When ThP2S6 (P4_2/m) is calculated with r²SCAN+rVV10, the electron density of states mass is 4.5 m_e, the effective density of conduction states at 300 K is 2.4e+20 per cm³, the distance to the next conduction band is 0.00 eV, the hole mass is 3.0 m_e, the hole density of states mass is 6.0 m_e and the effective density of valence states at 300 K is 3.7e+20 per cm³.
We ran LDA on the (11-20) surface of CaAlSiH (P3m1) (6.2 Å film) and found that its surface electron affinity is 4.00 eV.
When ScC2 (C2/m) is calculated with PBEsol, the elastic Debye temperature is 646.3 K.
When InVO2(SeO3)2 (Pm) is calculated with r²SCAN, the volume is 14.1 Å³ per atom. In experiments on it, the volume is 13.89 Å³/atom (200 K, diffraction).
When CaAg2Zn9 (R-3m) is calculated with r²SCAN, the field gradient Vzz (Ca) is 1.34 ×10²¹ V/m², the field gradient's asymmetry (Ca) is 0.00, the quadrupole coupling size (Ca) is 1.32 MHz, the highest NQR line (Ca) is 0.283 MHz, the field gradient Vzz (Ag) is 0.27 ×10²¹ V/m² and the field gradient's asymmetry (Ag) is 0.00.
When Ti2Pt2InSb (I-42d) is calculated with r²SCAN, the highest phonon frequency is 266 cm-1, the mean phonon frequency is 166 cm-1, the Debye temperature of the mean phonon frequency is 319 K, the widest phonon gap is 23 cm-1, the zero point energy is 30.9 meV/atom and the isochoric specific heat at 298 K is 0.195 J/(g K).
We ran r²SCAN on SrCaAg2Zn2Si4 (C222) and found that its lowest optical phonon at the zone centre (negative if imaginary) is 76.41 cm⁻¹.
We ran rev-vdW-DF2 on CsSb(SO4)2 (P-3) and found that its net magnetic moment is 0.00 μB per atom.
When CrB-type YGe (Cmcm) (-0.8% biaxial strain in the (001) plane) is calculated with HSE06, the density of states within about 0.2 eV of the Fermi level is 0.400 states/eV per atom, the mean Fermi velocity is 5.674 10⁵ m/s, the energy relative to the unstrained cell is 1.744 meV/atom and the mean in-plane stress, positive in tension is -1.608 GPa.
When RhCu2 (Immm) is calculated with MS1, the density of states within about 0.2 eV of the Fermi level is 1.038 states/eV per atom and the mean Fermi velocity is 3.199 10⁵ m/s.
When C16H24Cl6N2Pt (P-1) is calculated with r²SCAN+rVV10, the electrons per atom (filled shells, C 2p) is 2.8, the band centre from the valence band top (filled shells, C 2p) is -4.43 eV, the electrons per atom (filled shells, Cl 3p) is 5.4 and the band centre from the valence band top (filled shells, Cl 3p) is -1.49 eV.
We ran r²SCAN on V5WRu2 (I4/mmm) and found that its bulk modulus is 253 GPa.